First-principles data

compound & space group & system & experiment & functional & remark & result \\
\hline
Ce3TiSb5 & P63/mcm & - & ordered moment 2.15 μB (for Ce, the greatest amplitude in two coexisting magnetic phases, at 1.5 K, by neutron diffraction, on a powder) & r2SCAN+rVV10 & - & Ce atomic magnetic moment μ(Ce) 0.96 μ_B; Ti atomic magnetic moment μ(Ti) 0.07 μ_B \\
SiO2 & C222 & - & SiO2 (crII): formation enthalpy -910.7 kJ/mol (298.15 K, crystalline, low-temperature phase) & r2SCAN & - & enthalpy of formation -3.01 eV/atom \\
VCrCoSi & F-43m & - & - & r2SCAN & - & interband ε$_2$ at 3 eV 29; interband ε$_2$ at 5 eV 10 \\
F$_5$InZn & C2/c & - & - & r2SCAN & - & electron effective mass along a direction 3° from [001] 0.45 m0; electron effective mass perpendicular to that direction 0.47 m0 \\
4H-silicon carbide & P6$_3$mc & nearest-neighbor $\mathrm{N_{C}}$–$\mathrm{S_{C}}$ pair & - & r2SCAN & - & (3+/2+) defect level above the top of the valence band 1.51 eV; (2+/+) defect level above the top of the valence band 1.69 eV; (+/0) defect level above the top of the valence band 2.56 eV \\
IrNb$_{12}$Rh$_3$ & Pmmm & - & - & r2SCAN & - & intraband plasma frequency 3.76 eV; Fermi-surface rms average of v$_F$ 4.16 ×10⁵ m/s; figure of merit ρ$_{0λ}$ 15.3 ×10⁻¹⁶ Ω m²; smallest principal plasma frequency 3.72 eV; maximum plasma frequency 3.80 eV; figure of merit ρλ along the optimal transport axis 15.0 ×10⁻¹⁶ Ω m² \\
B2 AlPd & - & -1.2% biaxial strain in the (001) plane & - & r2SCAN & doubtful: the k-mesh, or the interpolation on it, may be too coarse & cell volume per atom 14.1 Å³/atom \\
HgMg$_3$ & R32 & - & - & r2SCAN & - & density of electronic states at ε$_F$ 0.37 per eV per atom \\